Ba₂Ag₄Bi₃Sb [P4̄m2]
functional: r²SCAN+rVV10
volume: 28.3 Å³/atom

SrCaIr₂Si₂ [P4mm]
functional: r²SCAN
volume: 22.0 Å³/atom

RbRhF₄ [I4/mcm]
functional: r²SCAN
volume: 15.5 Å³/atom

BaCuCrTe3 [Cmcm]
functional: r²SCAN+rVV10
volume: 27.3 Å³/atom

CaHgBr2 [R-3m]
functional: PET-OMat-S (machine-learned potential)
remark: doubtful: it relaxed to a cell whose proportions differ from the given one's by over 8%
volume: 41.6 Å³/atom

8H-SiC, under 4 GPa pressure
functional: PET-MAD-S 1.6 (machine-learned potential)
volume: 10.2 Å³/atom
experiment: SiC (8-layer polytype, P63mc) at ambient pressure: volume 10.34 Å³/atom (diffraction)

BeGeSb2 [I-42d]
functional: r²SCAN+rVV10
volume: 25.1 Å³/atom

Y2VCo16 [R3m]
functional: r²SCAN
volume: 12.7 Å³/atom